First-principles data

r2SCAN gives GaLiO2 (Pmc2_1, orthorhombic) a B_0 of 101 GPa.

r2SCAN+U+rVV10 gives Fe2Cs2OCl6 (P-1, triclinic) a mass per unit volume of 2.97 g/cm³.

PBEsol gives PdRbF3 (Pm-3m, cubic) an energy needed to transfer an electron from one ion to another, normalized by its orbitals' broadening from hopping of 2.14.

PBE gives CaAu2In (Cmcm) (no spin) a mass per unit volume of 9.80 g/cm³, a cohesive energy (E_coh) of 3.18 eV atom⁻¹ and an electronic DOS g(E_F) of 0.53 per eV per atom.

r2SCAN gives BaRh (Pnma) a magnetization M of 0.00 μB per atom.

r2SCAN+D4 gives WS4 (C2) a mass per unit volume of 4.95 g/cm³ and an energy relative to competing phases of 41 meV atom⁻¹.

r2SCAN+rVV10 gives AlBe2F7 (R-3, rhombohedral) a ΔE_f of -3.66 eV atom⁻¹.

Measurements on SrF2 (Fm-3m) find a volume of 16.26 Å³/atom (diffraction). PET-OMAD-S (machine-learned potential) predicts that cubic SrF2 (Fm-3m) has an atomic volume of 15.9 Å³ per atom.

r2SCAN+rVV10 gives RbH2I2Br (Cm, monoclinic) a magnetization M of 0.00 μB per atom.

PBE0 gives Li2Si3B2O10 (P3_121, trigonal) an atomic volume of 10.5 Å³ per atom.

r2SCAN gives Pd2SrB2C (I4/mmm, tetragonal) a ΔE_f of -0.43 eV atom⁻¹.

r2SCAN predicts that AlGaSb2 (P-4m2, tetragonal) has an atomic volume of 29.2 Å³ per atom.